DFT results

Within DFT-HSE06, SrCuTiSe₃ [Cmcm] is found to have a calculated band gap of 1.34 eV.

Within PBEsol+SOC, the (001) surface of MnCoPt2Ni2 [P2/m] (19.0 Å film) is found to have a calculated band gap of 0.00 eV.

Experiment gives Ca3N2 (α, anti-bixbyite, Ia-3) a band gap of 1.55 eV. Within DFT-HSE06, beta-Ca₃N₂ is found to have a calculated band gap of 1.72 eV.

Zn₄MnO₅ [Cm] was studied in DFT-HSE06, where its calculated band gap equals 1.91 eV.

Mg2Cd2ZnS5 [P1] (P1 order with 60% unlike pairs) was studied in DFT-HSE06, where its calculated band gap equals 3.12 eV.

AgBi5S8 [F-43m] was studied in DFT-HSE06, where its calculated band gap equals 2.09 eV.

Within DFT-HSE06, RbTl₂UI₆ [R3] is found to have a calculated band gap of 2.98 eV.

In the lab, unstrained WP (Pnma) shows a band gap of 0 eV (a metal, no gap). MnP-type WP [Pnma] (+3.6% shear strain between [001] and [100]) was studied in SCAN+rVV10, where its calculated band gap equals 0.00 eV.

Ba₂Zn₂PSbO [P1] was studied in LAK, where its calculated band gap equals 0.76 eV.

Within MS1, NbRuCu₄ [F4̄3m] is found to have a calculated band gap of 0.00 eV.

Within DFT-HSE06, Rb₂K₃AgBr₆ [C2/m] is found to have a calculated band gap of 4.27 eV.

Within DFT-r2SCAN, Bi2ScRhO6 [P21/c] is found to have a calculated band gap of 1.71 eV.